We ran MACE-MPA-0 (machine-learned potential) on tetragonal ordered Sc0.75Al0.25N (I4/mmm) (under biaxial strain of +0.5% in the (001) plane) and found that its volume is 11 Å3/atom.
We ran r2SCAN meta-GGA on hexagonal TiNbIn (P6_3/mmc) and found that its volume is 18 Å3/atom.
When NiAs-type AlAs is calculated with r2SCAN meta-GGA, the volume is 18 Å3/atom. Experimentally, AlAs (F-43m) has a volume of 22.67 Å³/atom (diffraction).
We ran DFT (PBE) on rock-salt SrO (Fm-3m) and found that its volume is 18 Å3/atom. Measurements on it find a volume of 14.99 Å³/atom (diffraction).
When orthorhombic MgNiFeO4 (Imma) is calculated with r2SCAN+U, the volume is 10 Å3/atom.
When fluorite-type LuH2 is calculated with MACE-MPA-0 (machine-learned potential), the volume is 10 Å3/atom. Measurements on it find a volume of 10.62 Å³/atom (diffraction).
When trigonal Li2NiFe3F12 (P321) is calculated with r2SCAN+U, the volume is 11 Å3/atom.
We ran r2SCAN+rVV10 on tetragonal LaZnSbO (P4/nmm) and found that its volume is 21 Å3/atom.
We ran r2SCAN+rVV10 on cubic Cs2HgPdCl6 (Fm-3m) and found that its volume is 27 Å3/atom. Experiment gives Cs2HgPdCl6 (I4/mmm) a volume of 30.03 Å³/atom (diffraction).
We ran rigid-ion Morse (force field) on orthorhombic ordered Sn0.5Ge0.5O2 (Cmmm) and found that its volume is 11 Å3/atom.
When trigonal TlSiP (P-3m1) is calculated with optB86b-vdW, the volume is 23 Å3/atom.
When tetragonal NbP (I4_1md) is calculated with PET-OMAD-S (machine-learned potential), the volume is 16 Å3/atom.
We ran GFN1-xTB (tight binding) on rutile TiO2 (P4_2/mnm) (under biaxial strain of +0.75% in the (100) plane) and found that its volume is 9 Å3/atom. When unstrained TiO2 (P42/mnm) is measured, the volume is 10.40 Å³/atom (diffraction).
When monoclinic CoPdSi2 (P2_1) (under biaxial strain of -1% in the (001) plane) is calculated with DFT (PBEsol), the volume is 12 Å3/atom.
We ran MACE-MPA-0 (machine-learned potential) on monoclinic ordered Ba0.5Sr0.5Zr0.5Ti0.5O3 (Pm) ((1,1) superlattice) and found that its volume is 14 Å3/atom.
We ran DFT (PBE) on tetragonal FeTiTaO6 (P4_2nm) and found that its volume is 11 Å3/atom.